crystal  symmetry  case  functional  remark  result  observed
Al2Pt9Nb  P4/mmm  -  r2SCAN  -  bare Drude plasma energy 2.93 eV; absorptance averaged over the solar spectrum in the opaque limit 41 %; fraction of daylight transmitted by a 10-nm-thick film 10 %; spectral width of the hyperbolic regime 0.00 eV; ⟨ε_2^inter⟩ (800–2500 nm) 33  -
RuKRb2F6  C2/m  -  r2SCAN  -  site-resolved magnetic moment (Ru) 0.64 μB  -
C5H2F2N2O3  P21/c  -  r2SCAN+rVV10  -  E above hull 633 meV per atom; crystal binding energy relative to isolated atoms 4.82 eV/atom; crystallographic density D_x 1.99 g/cm^3  -
Pd2TlSe3(0001) slab  P-3m1  Tl termination above 3 Se  r2SCAN  -  outward shift δz of outer Tl atoms with respect to mid-slab -0.05 angstrom  -
Al9Rh2Y3  Immm  -  r2SCAN  -  Bader volume averaged over Y sites 15.8 Å^3; Bader volume averaged over Rh sites 28.3 Å^3; Bader volume averaged over Al sites 16.8 Å^3  -
AuAg2LiBr6  P1  -  r2SCAN+rVV10  -  E above hull 56 meV per atom; crystal binding energy relative to isolated atoms 2.62 eV/atom; crystallographic density D_x 5.61 g/cm^3; E_form (SOC) -0.551 eV/atom  -
Ir8La4P7  P21/m  -  r2SCAN  -  La 5d projected DOS at the Fermi level (states/eV per La atom) 0.45; La 4f projected DOS at the Fermi level (states/eV per La atom) 0.072; Ir 5d projected DOS at the Fermi level (states/eV per Ir atom) 0.32; P 3p projected DOS at the Fermi level (states/eV per P atom) 0.19  -
ZnTl2LiCl5  Cmc21  -  r2SCAN+rVV10  -  average Li Bader charge 0.91 e; average Tl Bader charge 0.74 e; average Zn Bader charge 1.17 e; average Cl Bader charge -0.71 e  -
botallackite (Cu2O3H3Cl)  -  -  r2SCAN+rVV10 shifted to the HSE06 gap  -  principal refractive index at 589 nm (19° from a) 1.80; refractive index (589 nm, 23° from c) 1.86; refractive index along the b axis at 589 nm 1.89  refractive index 1.775 (at 589 nm, least principal value)
Fe2Zr3  P4/mmm  -  r2SCAN  With all its spins parallel, the crystal lies 14 meV per spin above this order in r2SCAN, which is far less than in the model. So its spins don't follow the model, and none of these values can be relied on  Néel temperature 549 K; magnetic ordering temperature in the mean-field approximation 719 K; Weiss constant θ 529 K; speed of the fastest magnons 36 km s⁻¹  -
TaCr6Ge6  P6/mmm  -  r2SCAN  -  ΔH_f 0.08 eV/atom  -
Ga2InAu4Ca  R-3m  -  r2SCAN  -  atomic volume 20.5 A^3/atom  -
Ru2MgP  Cmcm  -  r2SCAN  metallic, and in good metals electrons carry most of the heat  ratio of bulk modulus to shear modulus 1.79; P-wave velocity V_P 6.12 km s⁻¹; v_t 3.46 km s⁻¹; mean acoustic wave velocity 3.85 km s⁻¹; Debye temperature (Θ_D) 472 K; minimum phonon thermal conductivity 1.2 W m⁻¹ K⁻¹  -
Y3GaSe4S2  P1  +2.4% biaxial strain in the (001) plane  r2SCAN  -  calculated electronic band gap 1.93 eV  -
Sr2MgAg6  P-3m1  -  r2SCAN  -  interband imaginary permittivity ε″ at 3 eV 2.6; interband imaginary permittivity ε″ at 5 eV 3.1  -
Cs2Er2PaS6  C2/m  -  r2SCAN+rVV10  -  VB1–VB2 splitting in the spin channel of the VBM 2.31 eV; energy offset to the valence-band maximum of the other spin channel 2.30 eV  -